DFT results

## As2In3P (space group I-4m2, No. 119)
PET-OMAD-S (machine-learned potential) results
lowest Γ-point phonon frequency excluding acoustic modes (imaginary reported as negative): 48.87 1/cm
coefficient of linear expansion at 300 K averaged over the three principal axes: 5.070 ppm/K
Gruneisen gamma at 300 K: 0.598
molar heat capacity at constant pressure and 300 K: 140.94 J/(mol K)
standard entropy at 298.15 K: 221.76 J/(mol K)

## Sc5YN6 (scandium yttrium nitride) (space group Pmmm, No. 47)
PBEsol results
lowest Γ-point phonon frequency excluding acoustic modes (imaginary reported as negative): 128.3 1/cm
coefficient of linear expansion at 300 K averaged over the three principal axes: 8.379 ppm/K
Gruneisen gamma at 300 K: 1.866
molar heat capacity at constant pressure and 300 K: 235.4 J/(mol K)
standard entropy at 298.15 K: 200.5 J/(mol K)

## SeO2 (space group P212121)
PET-OMAD-S (machine-learned potential) results
lowest Γ-point phonon frequency excluding acoustic modes (imaginary reported as negative): 49.69 1/cm
coefficient of linear expansion at 300 K averaged over the three principal axes: 37.26 ppm/K
Gruneisen gamma at 300 K: 0.854
molar heat capacity at constant pressure and 300 K: 59.91 J/(mol K)
standard entropy at 298.15 K: 73.05 J/(mol K)
measured: SeO2 (tetragonal, P42/mbc): heat capacity = 58.1 J/(mol K) (298.15 K), standard entropy = 66.7 J/(mol K) (298 K)

## SrCaAuAs (space group F-43m)
PET-OMAD-S (machine-learned potential) results
lowest Γ-point phonon frequency excluding acoustic modes (imaginary reported as negative): 65.82 1/cm
coefficient of linear expansion at 300 K averaged over the three principal axes: 19.84 ppm/K
Gruneisen gamma at 300 K: 1.797
molar heat capacity at constant pressure and 300 K: 100.44 J/(mol K)
standard entropy at 298.15 K: 182.24 J/(mol K)

## RuPdP (ruthenium palladium phosphide) (space group F-43m, No. 216)
r2SCAN results
lowest Γ-point phonon frequency excluding acoustic modes (imaginary reported as negative): 237.3 1/cm
coefficient of linear expansion at 300 K averaged over the three principal axes: 8.219 ppm/K
Gruneisen gamma at 300 K: 2.111
molar heat capacity at constant pressure and 300 K: 69.36 J/(mol K)
standard entropy at 298.15 K: 81.69 J/(mol K)

## OTeZr (space group P4/nmm, No. 129)
PBEsol results
lowest Γ-point phonon frequency excluding acoustic modes (imaginary reported as negative): 71.59 1/cm
coefficient of linear expansion at 300 K averaged over the three principal axes: 11.52 ppm/K
Gruneisen gamma at 300 K: 0.596
molar heat capacity at constant pressure and 300 K: 65.40 J/(mol K)
standard entropy at 298.15 K: 85.95 J/(mol K)

## MgCd4Te5 (space group I-4m2)
PBEsol results
lowest Γ-point phonon frequency excluding acoustic modes (imaginary reported as negative): 27.99 1/cm
coefficient of linear expansion at 300 K averaged over the three principal axes: 3.987 ppm/K
Gruneisen gamma at 300 K: 0.409
molar heat capacity at constant pressure and 300 K: 242.1 J/(mol K)
standard entropy at 298.15 K: 465.5 J/(mol K)

## GeO8SnZr2 (space group Cmmm, No. 65)
PET-OMAD-S (machine-learned potential) results
lowest Γ-point phonon frequency excluding acoustic modes (imaginary reported as negative): 82.08 1/cm
coefficient of linear expansion at 300 K averaged over the three principal axes: 4.319 ppm/K
Gruneisen gamma at 300 K: 0.949
molar heat capacity at constant pressure and 300 K: 229.6 J/(mol K)
standard entropy at 298.15 K: 216.7 J/(mol K)

## hcp Pb (space group P63/mmc, No. 194)
PBEsol results
lowest Γ-point phonon frequency excluding acoustic modes (imaginary reported as negative): 26.75 1/cm
coefficient of linear expansion at 300 K averaged over the three principal axes: 25.40 ppm/K
α_⊥c(300 K): 25.93 ppm/K
CTE ∥ c at 300 K: 24.33 ppm/K
Gruneisen gamma at 300 K: 2.618
molar heat capacity at constant pressure and 300 K: 26.69 J/(mol K)
measured: Pb (Fm-3m): linear thermal expansion coefficient = 29.1 10⁻⁶/K (293 to 373 K, 99.9% pure), Grüneisen parameter = 2.73 (298 K, from thermal expansion data), heat capacity = 26 J/(mol K) (average value); Pb (fcc, Fm-3m): linear thermal expansion coefficient = 29.1 10⁻⁶/K (293 to 373 K, mean coefficient); Pb (phase not stated): linear thermal expansion coefficient = 29 10⁻⁶/K (273 to 373 K, mean, from total elongation 0-100 °C)

## ZrTe4 (zirconium telluride) (space group P4/mcc, No. 124)
PET-OMAD-S (machine-learned potential) results
lowest Γ-point phonon frequency excluding acoustic modes (imaginary reported as negative): 58.61 1/cm
coefficient of linear expansion at 300 K averaged over the three principal axes: 9.134 ppm/K
Gruneisen gamma at 300 K: 0.654
molar heat capacity at constant pressure and 300 K: 121.80 J/(mol K)
standard entropy at 298.15 K: 213.05 J/(mol K)

## HfZr3O (hafnium zirconium oxide) (space group Pm-3m, No. 221)
PBEsol results
lowest Γ-point phonon frequency excluding acoustic modes (imaginary reported as negative): 139.9 1/cm
coefficient of linear expansion at 300 K averaged over the three principal axes: 6.745 ppm/K
Gruneisen gamma at 300 K: 1.349
molar heat capacity at constant pressure and 300 K: 115.70 J/(mol K)
standard entropy at 298.15 K: 159.45 J/(mol K)

## GaN (gallium nitride) (space group P42/mnm, No. 136)
PET-OMAD-S (machine-learned potential) results
lowest Γ-point phonon frequency excluding acoustic modes (imaginary reported as negative): 77.08 1/cm
coefficient of linear expansion at 300 K averaged over the three principal axes: 4.096 ppm/K
Gruneisen gamma at 300 K: 0.819
molar heat capacity at constant pressure and 300 K: 36.18 J/(mol K)
standard entropy at 298.15 K: 34.40 J/(mol K)
measured: GaN (P63mc): heat capacity = 35.4 J/(mol K) (single crystal, 298 K, DSC), standard entropy = 36.4 J/(mol K) (at 298 K, by low-temperature heat-capacity calorimetry); GaN (hexagonal, P63mc): linear thermal expansion coefficient = 5.59 10⁻⁶/K (used for in-plane mismatch)

## MgO (magnesium oxide) (space group P63/m, No. 176)
PET-OMAD-S (machine-learned potential) results
lowest Γ-point phonon frequency excluding acoustic modes (imaginary reported as negative): 129.2 1/cm
coefficient of linear expansion at 300 K averaged over the three principal axes: 3.516 ppm/K
Gruneisen gamma at 300 K: 0.450
molar heat capacity at constant pressure and 300 K: 36.84 J/(mol K)
standard entropy at 298.15 K: 32.20 J/(mol K)
measured: MgO (Fm-3m): linear thermal expansion coefficient = 10.5 10⁻⁶/K (300 K, handbook value), heat capacity = 37.38 J/(mol K) (300 K), standard entropy = 26.94 J/(mol K) (298.15 K); MgO (phase not stated): Grüneisen parameter = 1.54 (thermal Grüneisen parameter)

## O2Sc2Se (space group P-3m1, No. 164)
r2SCAN results
lowest Γ-point phonon frequency excluding acoustic modes (imaginary reported as negative): 149.8 1/cm
coefficient of linear expansion at 300 K averaged over the three principal axes: 9.374 ppm/K
α_⊥c(300 K): 9.231 ppm/K
CTE ∥ c at 300 K: 9.660 ppm/K
Gruneisen gamma at 300 K: 1.629
molar heat capacity at constant pressure and 300 K: 104.25 J/(mol K)

## intermetallic MgMoIr2 (space group P4/mmm, No. 123)
PET-OMAD-S (machine-learned potential) results
lowest Γ-point phonon frequency excluding acoustic modes (imaginary reported as negative): 109.9 1/cm
coefficient of linear expansion at 300 K averaged over the three principal axes: 7.147 ppm/K
Gruneisen gamma at 300 K: 1.661
molar heat capacity at constant pressure and 300 K: 93.64 J/(mol K)
standard entropy at 298.15 K: 125.36 J/(mol K)

## CdPSb (space group I212121, No. 24)
r2SCAN results
lowest Γ-point phonon frequency excluding acoustic modes (imaginary reported as negative): 50.04 1/cm
coefficient of linear expansion at 300 K averaged over the three principal axes: 8.323 ppm/K
Gruneisen gamma at 300 K: 0.658
molar heat capacity at constant pressure and 300 K: 70.44 J/(mol K)
standard entropy at 298.15 K: 114.81 J/(mol K)